Simulation summary

In the lab, CrFeCoSi (alloy, Fm-3m) shows a saturation moment per atom of 0.705 μB (saturation magnetization). Calculations on CrFeCoSi (space group F-43m, #216) with PBE yield a maximum local moment m_max of 1.54 Bohr magnetons, a μ_0M_s of 0.79 T, a magnitude of the spin polarisation of the Fermi-level density of states of 100 % and an energy of the lowest non-ferromagnetic order relative to the ferromagnetic state of 84 meV per magnetic atom.

With r2SCAN, we obtain for Cr2SiB2 (space group P6_3/mmc, #194) (without spin polarization) a compression modulus of 253 GPa.

With r2SCAN+rVV10, we obtain for CsSrBi (space group P-62m, #189) a magnetic moment per atom of 0.00 μB per atom.

With PBE, we obtain for rock-salt lutetium monosulfide (space group Fm-3m, #225) a density of 8.81 g cm⁻³, an energy above the convex hull of competing phases of -99 meV/atom, a cohesive energy E_c of 5.43 eV/atom and a density of states at the Fermi level of 0.43 per eV per atom.

With r2SCAN+rVV10, we obtain for NaHfSeS (space group R-3m, #166) an energy width ΔE of the transparent range above the lowest plasmon resonance of 0.43 eV, a bandwidth of hyperbolic dispersion of 1.16 eV, a CIELAB chroma C*_ab of 17, a color coordinate L* of 47, an a* of -14 and a CIE b* of -10.

With HSE06+D3, we obtain for MgSn2P2 (space group R-3m, #166) a magnetic moment per atom of 0.00 μB per atom.

With r2SCAN+rVV10, we obtain for Sr2CaBr6 (space group R-3, #148) an atomic volume of 35.1 A^3/atom.

With r2SCAN, we obtain for Rb2LiAlF6 (space group R-3m) a density of 3.93 g cm⁻³, an energy above the convex hull of competing phases of -23 meV/atom and a cohesive energy E_c of 4.66 eV/atom.

Calculations on S3O4Cl6 (space group C2, #5) with r2SCAN+D4 yield a density of 2.00 g cm⁻³ and an energy above the convex hull of competing phases of 186 meV/atom.

With PET-MAD-S 1.6 (machine-learned potential), we obtain for MgBeSe2 (space group P3m1, #156) a κ_l,avg (300 K) of 17.08 W/(m K), a κ_L (⊥ c, 300 K) of 18.13 W/(m K), a κ_ph ∥ c at 300 K of 14.99 W/(m K) and a κ_l,avg (300 K, no isotope scattering) of 18.49 W/(m K).

Calculations on LiCuVF7 (space group C2, #5) with r2SCAN+U yield an atomic volume of 11.0 A^3/atom.

Calculations on Ca5Ga3 (space group I4/mcm, #140) with PBEsol yield a mean linear thermal expansion coefficient at 300 K (full QHA, PBEsol) of 20.3 10⁻⁶/K, a fraction of the positive thermal expansion canceled by negative-Grüneisen modes at 300 K (PBEsol) of 0.0 % and a (∂T/∂P)_S at 300 K from PBEsol of 11.5 K/GPa.

Calculations on ZrWC2 (space group P-6m2) with r2SCAN yield an electrical resistivity at 300 K of 26.0 μΩ·cm.

With PBEsol, we obtain for KLaTi2O6 (space group I-42m, #121) (remark: doubtful) a hole effective mass (harmonic mean over directions) of 1.169 m_e.

Experiment gives YCd (Pm-3m) a volume of 25.72 Å³/atom (diffraction). Calculations on YCd (space group Pm-3m, #221) with r2SCAN yield an atomic volume of 26.1 A^3/atom.

Calculations on TlCu(CN)2 (space group P4/mmm, #123) with HSE06 yield a magnetic moment per atom of 0.00 μB per atom.

Calculations on zinc-blende indium phosphide (space group F-43m, #216) (+0.75% (001) biaxial strain) with Vashishta (force field) yield an E_strain of 0.832 meV/atom and an average in-plane stress (tensile positive) of 0.699 GPa.

With r2SCAN+rVV10, we obtain for potassium tetrafluorobromate (KBrF4) (space group I4/mcm, #140) a magnetic moment per atom of 0.00 μB per atom.

With PBE force theorem, we obtain for Rb2HgNiF6 (space group Fm-3m, #225) (transition: Néel) a θ_CW (magnetic force theorem) of -207 K, a spin-wave bandwidth (magnetic force theorem) of 48 meV and a force-theorem magnon velocity of 31.5 km s⁻¹.

Calculations on ScTiH3 (space group R3m, #160) with phonons alone in r2SCAN, at 300 K yield an electron mean free path λ at 300 K (r2SCAN) of 3.6 nm.

With r2SCAN, we obtain for CaLuTe2 (space group R-3m, #166) a r2SCAN electron-phonon resistivity at 300 K in the lowest-resistivity direction of 27.22 μΩ·cm, a r2SCAN electrical resistivity anisotropy ratio (max/min) of 1.48, a ρ_ph(77 K) from Ziman's formula with r2SCAN of 6.40 μΩ·cm, a temperature coefficient of the phonon-limited resistivity at 300 K in r2SCAN of 0.34 % per K, a Drude relaxation time at 300 K of 9.2 fs and a ħω_p (r²SCAN) of 4.17 eV.

Calculations on KTlCl4 (space group I4_1/a, #88) with a fit to the RPA's screening (on r2SCAN's bands) yield a range-separation parameter μ of 1.23 Å⁻¹.

Calculations on ZrNbC (space group R3m, #160) (keeping the TiNbC lattice) with PBEsol yield a N(E) within ~0.2 eV of E_F of 0.629 states/eV per atom, an average band velocity magnitude at E_F of 4.080 10⁵ m/s, a Drude ħω_p (rms average over x, y and z) of 5.075 eV, an ω_p (basal plane) of 5.072 eV, a free-carrier plasma energy in the c direction of 5.082 eV and an orientation-averaged ρλ product of 9.488 10⁻¹⁶ Ω m².

Calculations on LiLaRhH6 (space group Pmmm, #47) with a learned potential, which relaxed it where DFT didn't yield a MLFF-relaxed volume of 10.91 A^3/atom, a formation energy of the structure optimised solely with a machine-learnt potential of -0.394 eV/atom and a distance to the convex hull for the structure optimised solely with a machine-learnt potential of 109 meV/atom.